Simulation summary

| Compound | Symmetry | Theory | Volume [Å³ per atom] | lab value |
|---|---|---|---|---|
| PdNb2 | #129 | vdW-DF-cx | 16.6 | - |
| GaCo5B2 | #71 | r²SCAN | 9.9 | - |
| AgScLa2 | #99 | r²SCAN | 28.8 | - |
| C24H12B2N4S4 | #2 | LDA | 11.2 | volume 12.65 Å³/atom (173 K, diffraction) |